Computed values

With r²SCAN+rVV10, we obtain for NaVF3 (Fdd2) a volume of 13.3 Å³ per atom.

Calculations on Sc3AuHg2N2 (P-3m1) with r²SCAN+rVV10 yield a volume of 15.9 Å³ per atom.

Calculations on KAu4Si (Cmcm) with r2SCAN yield a volume of 22.1 Å³ per atom.

When RuSb2 (Pnnm) is measured, the volume is 21.05 Å³/atom (diffraction). With SevenNet-l3i5 (machine-learned potential), we obtain for marcasite-type RuSb2 a volume of 21.9 Å³ per atom.

As measured, CaTe (Fm-3m) has a volume of 31.93 Å³/atom (diffraction). Calculations on B2 CaTe with r²SCAN+rVV10 yield a volume of 29.6 Å³ per atom.

Calculations on NaBiTi2O6 (P4mm) with r2SCAN yield a volume of 11.7 Å³ per atom.

Calculations on Na2BaAg2Se3 (P4mm) with r²SCAN+rVV10 yield a volume of 24.8 Å³ per atom.

Experimentally, Ba2ZnN2 (I4/mmm) has a volume of 22.51 Å³/atom (diffraction). Calculations on Ba2ZnN2 (I4/mmm) with r2SCAN yield a volume of 22.5 Å³ per atom.

With BEEF-vdW, we obtain for NaLa (P-3m1) a volume of 37.4 Å³ per atom.

Calculations on Mg6Ni8Zn8Ge7 (Fm-3m) with r2SCAN yield a volume of 14.6 Å³ per atom.

With r2SCAN, we obtain for Zr3CN2 (P-3m1) a volume of 12.4 Å³ per atom.

Calculations on NaBaH3 (Imma) with r2SCAN yield a volume of 15.9 Å³ per atom.

In experiments on WSe2 (P63/mmc), the volume is 20.26 Å³/atom (diffraction). With r²SCAN+rVV10, we obtain for WSe2 (C2/m) a volume of 21.3 Å³ per atom.

With r2SCAN, we obtain for LuCuSb2 (P4/nmm) a volume of 22.1 Å³ per atom.

Experiment gives CuInTe2 (I-42d) a volume of 29.33 Å³/atom (diffraction). With r2SCAN, we obtain for CuAu-ordered CuInTe2 (P-4m2) a volume of 30.4 Å³ per atom.

With r²SCAN+rVV10, we obtain for Y3MgN (Pm-3m) a volume of 23.1 Å³ per atom.